Computed values

## La2Pd4Zn3 (Cmce)
DFT (r2SCAN) results
absorptive part of the interband relative permittivity at 3 eV: 13
absorptive part of the interband relative permittivity at 5 eV: 7.3

## HfVS2Te2 (P2/m), arsenic dopant on a tellurium site (As_Te), site fraction 1/8
r2SCAN+D3(BJ) results
density of states N(E) averaged over approximately E_F ± 0.4 eV: 0.461 states/eV per atom
spin polarization near the Fermi level: 54.90 %
cell spin magnetic moment: 4.82 Bohr magnetons
maximum local spin moment: 1.488 Bohr magnetons

## lead selenate (PbSeO4) (P21/c), 300 K
DFT (r2SCAN) results
intragrain lattice thermal conductivity along a for a grain size of 100 nm: 0.96 W m⁻¹ K⁻¹
b-axis κ_ph within one 100 nm crystallite: 0.71 W m⁻¹ K⁻¹
lattice thermal conductivity κ_L of an individual 100 nm crystallite along the c axis: 0.80 W m⁻¹ K⁻¹

## Zn2Ta2O7 (C2/m)
GW (G0W0@r2SCAN) results
computed E_gap: 5.8 eV

## potassium triselenide (K2Se3) (Cmc21), hole transport
HSE06 with spin–orbit coupling results
thermopower at 600 K for a doping level of 1e+18 cm⁻³: 722 μV K⁻¹
thermopower at 600 K for a doping level of 1e+19 cm⁻³: 523 μV K⁻¹
thermopower at 600 K for a doping level of 1e+20 cm⁻³: 326 μV K⁻¹
thermopower at 600 K for a doping level of 1e+21 cm⁻³: 136 μV K⁻¹

## La2Be2SiO7 (P-421m)
r2SCAN shifted to the HSE06 gap results
RI at 589 nm (polarization ⊥ c): 1.86
index of refraction along c at a wavelength of 589 nm: 1.83

## BiZr4Te3 (Pmmn)
hybrid DFT (HSE06) results
computed E_gap: 0.0 eV

## Hg2ZnSeTe2 (Imm2), at 1.5 GPa
DFT-PBEsol results
lowest optical phonon frequency at Γ (imaginary shown as negative): 14.72 cm⁻¹

## Ta6Fe5Ru (Cmmm)
DFT (r2SCAN) results
n(Ta 5d) per atom summed over filled states: 4.0
barycentre of the filled part of the Ta 5d band referenced to the Fermi energy: -2.86 eV
n(Fe 3d) per atom summed over filled states: 6.8
barycentre of the filled part of the Fe 3d band referenced to the Fermi energy: -2.19 eV
n(Ru 4d) per atom summed over filled states: 7.3
barycentre of the filled part of the Ru 4d band referenced to the Fermi energy: -3.53 eV

## hexagonal Rb3Bi, conduction-band electrons
HSE06 with spin–orbit coupling results
thermopower at 600 K for a doping level of 1e+18 cm⁻³: -66 μV K⁻¹
thermopower at 600 K for a doping level of 1e+19 cm⁻³: -68 μV K⁻¹

## Y2Mo2O7 (Fd-3m), at 5 GPa
DFT (r2SCAN) results
lattice parameter a: 10.19 Å
ρ: 6.041 g/cm^3
average nearest-neighbor distance: 2.066 Å
minimum distance from O to its nearest neighbors: 2.013 Å
longest center-to-vertex distance in the O coordination polyhedron: 2.207 Å
ΔV/V_0: -2.349 %
expt.: Y2Mo2O7 (Fd-3m) at ambient pressure: a = 10.23 Å (diffraction)

## Tc2MnSi (Fm-3m)
DFT (r2SCAN) results
volume: 13 A^3/atom

## Pt2Cu5Al (Pbam)
DFT (r2SCAN) results
real relative permittivity (n² − k²) at 633 nm: -11
imaginary part of the dielectric function at 633 nm: 15

## cesium hexafluoroantimonate (CsSbF6) (R-3), hole transport
HSE06 with spin–orbit coupling results
remark: The holes are so heavy that they may hop rather than move in bands, which the calculation assumes
thermopower at 600 K for a doping level of 1e+18 cm⁻³: 901 μV K⁻¹
thermopower at 600 K for a doping level of 1e+19 cm⁻³: 703 μV K⁻¹
thermopower at 600 K for a doping level of 1e+20 cm⁻³: 505 μV K⁻¹
thermopower at 600 K for a doping level of 1e+21 cm⁻³: 306 μV K⁻¹

## UCrB4 (Pbam)
DFT (r2SCAN) results
ΔE_f: -0.6 eV per atom

## La2YC6 (C2/m)
DFT (r2SCAN) results
CIELAB lightness: 87
a* value: -2
colour coordinate b*: 53
CIELAB chroma: 53